Values from experiment

formula & method & volume of the conventional unit cell [Å³] \\
\hline
FeS (P63/mmc, Z = 2, diffraction) & experiment & 59.23 \\